DFT results

1. DyHI2 (R3m): HSE06 (remark: 4f levels left out) calculated band gap Eg 3.7 eV
2. AlCr deposited on HfSiO4: r2SCAN (remark: a learned potential made the glass) work function Φ of the detached electrode 4.212 eV, unrelaxed W_sep 1.154 J/m2
3. film of cubic MgSe(100) on monoclinic La2Si2O7(011): r2SCAN+rVV10 work of interfacial separation 0.715 J/m2, minimum atom–atom distance between film and substrate 2.00 Å, potential step due to the interface dipole 3.29 eV
4. a-Ge0.5S0.27Te0.23: r2SCAN+rVV10 (remark: a learned potential made the glass; this method failed its lab check; its conductivities tend to be low) Allen–Feldman κ at 600 K 0.196 W/m·K
5. amorphous silicon-nitrogen-oxygen (36.4 at.% Si, 18.2 at.% N and 45.5 at.% O), Sb_{Si} center, mean over sites, Fermi level at the valence band's top, against rhombohedral Sb and Si: r2SCAN (remark: the same calculation in HSE06 failed its lab check in oxides; a learned potential made the glass) ΔEf (charge state +1) 5.36 eV, ΔEf (charge state 0) 6.05 eV, ΔEf (charge state -1) 7.33 eV
6. La2ScPt4Si3 (P-4m2): r2SCAN perceptual lightness L* 70, CIELAB a* 2, b* -1, C* value in CIELAB color space 2
7. Mg2Cd3HgTe6 (P3m1), In substituting for Hg, 1 in 4: r2SCAN (remark: doubtful: the moment doesn't fit the electron count, so bands are partly filled on this k-mesh) M_tot per cell 0.777 Bohr magnetons, maximum atom-resolved spin moment 0.149 Bohr magnetons
8. AgWAsO6 (P-31c): r2SCAN As 4p electron count per atom (filled states) 1.1, occupied As 4p band centre relative to the VBM -6.99 eV, O 2p electron count per atom (filled states) 4.9, occupied O 2p band centre relative to the VBM -4.15 eV
9. Ag2HgSnTeS3 (Cm): r2SCAN + spin-orbit coupling (remark: The undoped crystal's own electrons and holes change the coefficient by 10 μV/K or more up to 10¹⁹ per cm³ at 300 K, up to 10²⁰ at 600 K and up to 10²⁰ at 900 K, and the second set's often at heavier doping and lower temperature too. Those values, of which some even have their sign reversed, hang on the gap, and on giving electrons and holes the same relaxation time. r2SCAN usually makes a gap too narrow. HSE06 gives these bands a gap of 0.66 eV) Seebeck coefficient along the most conductive principal axis at 300 K without doping -26 μV K⁻¹, Seebeck coefficient along the most conductive principal axis at 600 K without doping 25 μV K⁻¹, Seebeck coefficient along the most conductive principal axis at 900 K without doping 39 μV K⁻¹, thermopower S at 300 K (undoped, direction of second-highest electrical conductivity) -187 μV K⁻¹, thermopower S at 600 K (undoped, direction of second-highest electrical conductivity) -132 μV K⁻¹, thermopower S at 900 K (undoped, direction of second-highest electrical conductivity) -128 μV K⁻¹
10. Nb2MnFe3 (P6_3/mmc): r2SCAN bare plasma frequency ωpl 2.25 eV, rms band velocity at the Fermi level 1.90 ×10⁵ m/s, ρλ 21.0 ×10⁻¹⁶ Ω m², ħω_p,min 1.78 eV, maximum Drude plasma frequency 2.45 eV, resistivity–mean free path product along the best axis 18.2 ×10⁻¹⁶ Ω m²
11. W3CrP8 (Cm): r2SCAN calculated band gap with SOC 0.00 eV
12. C4H4N8O2 (P2_1/c), at 1.5 GPa: r2SCAN+D3(BJ) volume per atom 9 Å³/atom; vs expt.: C4H4N8O2 (P21/c) at ambient pressure: volume 10.03 Å³/atom (153 K, diffraction)
13. CaBiSbB2O7 (R3): PBEsol calculated band gap Eg 2.5 eV
14. UScPt6 (P4/mmm): r2SCAN bare plasma frequency ωpl 2.53 eV, rms band velocity at the Fermi level 3.18 ×10⁵ m/s, ρλ 28.5 ×10⁻¹⁶ Ω m², ħω_p,min 2.50 eV, maximum Drude plasma frequency 2.58 eV, resistivity–mean free path product along the best axis 27.9 ×10⁻¹⁶ Ω m²
15. thortveitite-type In2Si2O7(110) on top of cubic AlP(110): r2SCAN+rVV10 with HSE06 band edges ΔEv (In2Si2O7 relative to AlP) -3.04 eV, ΔEc (In2Si2O7 relative to AlP) -0.53 eV
16. C10H12N4O3 (P21): r2SCAN+rVV10 DOS effective mass md* of the conduction band 8.8 mₑ, effective density of states at the conduction band edge at 300 K 6.5e+20 cm⁻³, energy separation between the two lowest conduction bands 0.00 eV, hole effective mass mh* 16 mₑ, density of states effective mass of holes 12 mₑ, NV (300 K) 1.1e+21 cm⁻³